According to DFT-r2SCAN, PdP4S5 in P4_2/mnm, no. 136 has a density of 2.56 g/cm^3, a formation energy ΔE_cp relative to the most competing phases of 23 meV atom⁻¹ and an E_coh per atom of 3.53 eV/atom.
At the DFT-r2SCAN level, Pt2Si in I4/mmm, no. 139 (at a pressure of 4 GPa) shows an atomic volume of 15.2 Å³/atom. Measurements on Pt2Si (I4/mmm) at ambient pressure find a volume of 15.49 Å³/atom (diffraction).
At the r2SCAN+U level, La2NiScO6 in C2/m, no. 12 shows a heat of formation of -3.16 eV/atom.
According to DFT-r2SCAN, AcUO4 in P4/mmm, no. 123 (remark: the magnetic order is undecided) has a net magnetic moment μ of 0.17 μ_B/atom.